First-principles data

Q: What does r2SCAN+rVV10 give for CsLaVSe₄ (P2₁/m)?
A: The ⟨V_Bader⟩(Cs) is 39.0 Å³, the ⟨V_Bader⟩(La) is 22.4 Å³, the ⟨V_Bader⟩(V) is 11.1 Å³ and the ⟨V_Bader⟩(Se) is 37.4 Å³.

Task: estimate the HSE06 result for ordered Ge₀.₂₅Si₀.₇₅ (P2/m) (-1.5% biaxial strain in (010), no Poisson relaxation) (remark: without LO-TO splitting).
Answer: ω_max(Γ) 530 cm⁻¹
Measurements on Ge0.25Si0.75 (diamond-type random alloy, Fd-3m) find a highest zone-centre phonon of 502 cm⁻¹ (film, 300 K, Raman scattering).

Task: estimate the HSE06 result for Li on Zn's site next to Li on Zn's site in InGaZnO4 (P2/m) (an ordered alloy).
Answer: pairing energy for Li_Zn (q = -1) + Li_Zn (q = 0) -> (Li_Zn–Li_Zn) (q = -1) (positive if bound) 0.23 eV and pairing energy for Li_Zn (q = -1) + Li_Zn (q = -1) -> (Li_Zn–Li_Zn) (q = -2) (positive if bound) -0.40 eV

Q: What does LDA give for ordered GaP₀.₅Sb₀.₅ (R3m) (+2.4% (0001) biaxial strain)?
A: The strain energy is 12.03 meV atom⁻¹ and the average in-plane stress (tensile positive) is 3.200 GPa.

Q: What does r2SCAN give for Rh₂ZnIn₅ (P4₂/m) (remark: metallic, and in good metals electrons carry most of the heat)?
A: The B/G is 2.10, the longitudinal sound velocity is 4.30 km/s, the transverse sound velocity is 2.32 km/s, the mean sound velocity v_m is 2.59 km/s, the characteristic Debye temperature Θ is 277 K and the minimum lattice contribution to the thermal conductivity is 0.64 W/m-K.

Q: What does HSE06@PBE give for the (100) surface of Ga2AlP3 (C2) (5.8 Å film)?
A: The calculated band gap is 1.21 eV.

Q: What does r2SCAN with HSE06 band edges give for a Ba vacancy defect (Vac_Ba) in BaZn₂(AsO₄)₂ (P2₁/c)?
A: The ZPL energy for electron capture by the -1 charge state is 3.07 eV, the reorganization energy for electron capture by the q = -1 defect is 1.16 eV, the mean phonon energy of the q → q − 1 electron-capture transition with q = -1 is 62 meV, the Huang–Rhys factor S (lower bound, electron capture, q = -1) is 18.7, the classical barrier height E_b for radiationless electron capture at defect charge -1 is 0.78 eV and the E_em (radiative e⁻ capture, initial charge -1) is 1.91 eV.

Task: estimate the HSE06 + spin-orbit coupling result for electrons in La2NCl3 (Ibam).
Answer: Seebeck coefficient S at T = 600 K and doping concentration 1e+18 cm⁻³ -652 μV/K, Seebeck coefficient S at T = 600 K and doping concentration 1e+19 cm⁻³ -455 μV/K, Seebeck coefficient S at T = 600 K and doping concentration 1e+20 cm⁻³ -264 μV/K and Seebeck coefficient S at T = 600 K and doping concentration 1e+21 cm⁻³ -108 μV/K